Simulation summary

crystal  space group  system  functional  remark  result  lab value
dhcp cobalt  -  (0001) face, film thickness 6.0 Å  DFT-PBEsol  -  density of states within about 0.2 eV of the Fermi level 1.257 states/eV per atom; spin polarisation near the Fermi level -76.73 %; largest spin moment on one atom 1.788 μB  -
Al2Ta  Fmmm  using the TaW2 cell parameters  DFT (LDA)  -  density of states within about 0.2 eV of the Fermi level 0.491 states/eV per atom; mean Fermi velocity 6.865 10⁵ m/s  -
B2 CuZn  -  biaxially strained by -1% in the (111) plane  DFT (LDA)  -  density of states within about 0.2 eV of the Fermi level 0.241 states/eV per atom; mean Fermi velocity 13.52 10⁵ m/s; Drude plasma energy (mean over directions) 9.842 eV; Drude plasma energy (in the basal plane) 9.854 eV; Drude plasma energy (along c) 9.818 eV; resistivity times mean free path, ρλ (mean over directions) 6.970 10⁻¹⁶ Ω m²  -
niobium carbide  P-6m2  using the NbN cell parameters  DFT-PBEsol  -  density of states within about 0.2 eV of the Fermi level 0.718 states/eV per atom; mean Fermi velocity 4.123 10⁵ m/s; shear modulus (Hill average) 131.5 GPa; Young's modulus (Hill average) 352.1 GPa; elastic constant C11 592.6 GPa; elastic constant C12 260.1 GPa  unstrained NbC (Fm-3m): shear modulus = 167 GPa (average shear modulus), Young's modulus = 580 GPa
indium  I4/mmm  -  DFT (r2SCAN)  -  density of states within about 0.2 eV of the Fermi level 0.424 states/eV per atom; mean Fermi velocity 15.78 10⁵ m/s; Drude plasma energy (mean over directions) 10.87 eV; Drude plasma energy (in the basal plane) 11.09 eV; Drude plasma energy (along c) 10.42 eV; resistivity times mean free path, ρλ (mean over directions) 7.049 10⁻¹⁶ Ω m²  plasma energy = 10.9 eV (unrestricted Drude plus two-Lorentz fit)
L21 Cu2InZr  -  -  DFT (r2SCAN)  -  density of states within about 0.2 eV of the Fermi level 0.306 states/eV per atom; mean Fermi velocity 7.426 10⁵ m/s  -
B2CeIr3  P6/mmm  -  DFT-PBEsol  doubtful  density of states within about 0.2 eV of the Fermi level 0.747 states/eV per atom  -
Al6TiW  C2/m  -  MS2  -  density of states within about 0.2 eV of the Fermi level 0.220 states/eV per atom  -
gamma-MoC  P-6m2  at 2.5 GPa  DFT-PBE  -  density of states within about 0.2 eV of the Fermi level 0.210 states/eV per atom; mean Fermi velocity 5.616 10⁵ m/s  -
NbS2  -  sheet, two layers, turned 180°, S over Nb  PBE+D2  -  density of states within about 0.2 eV of the Fermi level 0.584 states/eV per atom  -
ruthenium dioxide  P42/mnm  at 6 GPa  DFT-PBE  -  density of states within about 0.2 eV of the Fermi level 0.562 states/eV per atom  -
AlB2-type ZrB2  P6/mmm  at 7.5 GPa  DFT (LDA)  -  density of states within about 0.2 eV of the Fermi level 0.099 states/eV per atom  -
AuIn2  Fm-3m  (001) plane strained biaxially by -3%, remaining dimensions unchanged  PBEsol+D3(BJ)  -  density of states within about 0.2 eV of the Fermi level 0.283 states/eV per atom; mean Fermi velocity 12.74 10⁵ m/s; mean in-plane stress, positive in tension -6.830 GPa  -
CdIn2  Fm-3m  -  DFT-PBE  -  density of states within about 0.2 eV of the Fermi level 0.382 states/eV per atom; mean Fermi velocity 13.14 10⁵ m/s  -
ordered W0.5Mo0.5Si2  P4/mmm  -  DFT-PBE  -  density of states within about 0.2 eV of the Fermi level 0.091 states/eV per atom  -
4H-silver  -  -  DFT-PBEsol  -  density of states within about 0.2 eV of the Fermi level 0.270 states/eV per atom; mean Fermi velocity 13.64 10⁵ m/s; shear modulus (Hill average) 35.79 GPa; Young's modulus (Hill average) 97.71 GPa; elastic constant C11 181.0 GPa; elastic constant C12 107.8 GPa  Ag (fcc, Fm-3m): shear modulus = 28 GPa, Young's modulus = 75.8 GPa (average)
RuCuAl2  P4/mmm  -  r2SCAN+SOC  -  density of states within about 0.2 eV of the Fermi level 0.280 states/eV per atom; mean Fermi velocity 6.984 10⁵ m/s  -
BRe3  Cmcm  -  DFT-PBEsol  -  density of states within about 0.2 eV of the Fermi level 0.547 states/eV per atom  -
CGe2Si2Sn  P3m1  -  DFT (LDA)  doubtful: the cell's symmetry or starting geometry may have kept it from a lower structure  density of states within about 0.2 eV of the Fermi level 0.281 states/eV per atom  -
Al2NiTi  P3m1  -  PW91  doubtful  density of states within about 0.2 eV of the Fermi level 0.521 states/eV per atom  -
Al2Ru3Ti  P-3m1  -  optB88-vdW  -  density of states within about 0.2 eV of the Fermi level 0.625 states/eV per atom  -
C2Hf2NTa  P-3m1  -  PW91  -  density of states within about 0.2 eV of the Fermi level 0.248 states/eV per atom  -
CNbTi  R3m  -  r2SCAN+SOC  -  density of states within about 0.2 eV of the Fermi level 0.700 states/eV per atom; mean Fermi velocity 3.455 10⁵ m/s  -
Cu6PtRh  P-6m2  -  LDA (VWN)  -  density of states within about 0.2 eV of the Fermi level 0.577 states/eV per atom  -